We ran r²SCAN with HSE06 band edges on N-site Si in rock-salt AlN (in the growth environment that most promotes this defect) (remark: further charges may be stable) and found that its E_form (EF at midgap) is 8.90 eV. We ran GGA-PBEsol on MnNi2 (space group #12) (remark: not the ground state; without LO-TO splitting) and found that its ω_max(Γ) is 291 cm-1. When Zr8C3N4 (space group C2/m) is calculated with r²SCAN, the ⟨q_Bader⟩(Zr) is 1.79 e, the ⟨q_Bader⟩(C) is -2.19 e and the ⟨q_Bader⟩(N) is -1.94 e. We ran PET-OMat-S (machine-learned potential) on Mg4PdTl (space group #97) and found that its lowest optical phonon frequency at Γ (imaginary shown as negative) is 65.23 cm-1. When Sc6Rh2Al (space group Immm) is calculated with r²SCAN, the volume per atom is 20.7 Å³/atom. When TiPdGe (space group #189) (+2.4% uniaxial strain parallel to [0001]) is calculated with HSE, the mean density of states in a window of roughly ±0.2 eV centred on EF is 0.314 states/eV per atom, the E_strain is 3.544 meV per atom and the uniaxial tensile stress (negative in compression) is 2.898 GPa. We ran r²SCAN on Mo3S4 (space group P-1) (remark: may be too low, without LO-TO splitting) and found that its maximum phonon frequency is 428 cm-1. We ran r²SCAN on Ba7In2P (space group #15) and found that its volume per atom is 44.5 Å³/atom. When SrIr5Zn7 (space group #44) is calculated with r²SCAN, the ⟨q_Bader⟩(Sr) is 1.39 e, the ⟨q_Bader⟩(Ir) is -0.82 e and the ⟨q_Bader⟩(Zn) is 0.39 e. We ran r²SCAN on Pt2AuIn (space group #139) and found that its In-site Vzz is -5.33 ×10²¹ V/m², its EFG asymmetry (In) is 0.00, its magnitude of e²qQ/h at the In site is 99.4 MHz and its highest In NQR frequency is 16.6 MHz. When ordered CsTe0.5Se0.5S2 (space group #1) is calculated with r²SCAN, the Debye temperature from elastic wave velocities is 127.5 K. We ran DD-RSH-CAM on the H interstitial in Al2MoO6 (space group #136) (remark: further charges may be stable) and found that its (1+/0) donor level above the valence band is 2.33 eV and its (1+/0) donor level below the conduction band is 0.71 eV. We ran r²SCAN+U on BaCoO2 (space group P3121) and found that its total magnetic moment per atom is 0.00 μB per atom. When La3Zn2Ge4 (space group #12) is calculated with r²SCAN, the germanium 4s occupation number per atom is 1.4, the centroid of the occupied Ge 4s PDOS (EF = 0) is -9.02 eV, the germanium 4p occupation number per atom is 3.1 and the centroid of the occupied Ge 4p PDOS (EF = 0) is -2.95 eV. When CB electrons in celestine (SrSO4) (space group #62) is calculated with r²SCAN+SOC, the 600 K Seebeck coefficient when doped to 1e+18 carriers per cubic centimeter is -492 μV K⁻¹, the 600 K Seebeck coefficient when doped to 1e+19 carriers per cubic centimeter is -296 μV K⁻¹ and the 600 K Seebeck coefficient when doped to 1e+20 carriers per cubic centimeter is -122 μV K⁻¹. We ran HSE on BaSnCl4 (space group #123) and found that its enthalpy of formation is -1.85 eV atom⁻¹. When Hf6RhTe2 (space group #189) is calculated with r²SCAN, the tellurium 5p occupation number per atom is 4.1 and the centroid of the occupied Te 5p PDOS (EF = 0) is -5.55 eV. When Y4IrZn3 (space group #123) is calculated with r²SCAN, the mean Bader atomic volume of yttrium is 16.5 Å3, the mean Bader atomic volume of iridium is 29.4 Å3 and the mean Bader atomic volume of zinc is 26.6 Å3. When Cd2Al3InO8 (space group R-3m) is calculated with GGA-PBEsol, the volume per atom is 11.2 Å³/atom. When Sr2Mg4AgAu3 (space group #115) is calculated with r²SCAN, the volume per atom is 24.1 Å³/atom. When Sr3Pb5O8 (space group #107) (in the Ba3Pb5O8 lattice) is calculated with GGA-PBEsol, the CBM effective mass is 1.36 m0. When ordered Sr0.5Ca0.5CO3 (space group #148) is calculated with an estimate of Ce³⁺'s light (PBEsol ΔSCF and a learned potential's force constants) (remark: in a strongly distorted host), the estimated Ce³⁺ Stokes shift is 0.42 eV and the estimated FWHM of each of the two Ce³⁺ emission bands at room temperature is 259 meV. When Ag2ZnP2S6 (space group #15) is calculated with r²SCAN+rVV10, the CBM effective mass is 0.33 m0. When Co3Bi (space group Pmna) is calculated with r²SCAN+rVV10, the density is 9.39 g/cc, the decomposition energy ΔEd (compound minus competing phases) is 70 meV per atom, the crystal binding energy relative to isolated atoms is 4.31 eV atom⁻¹ and the DOS at EF is 0.56 per eV per atom.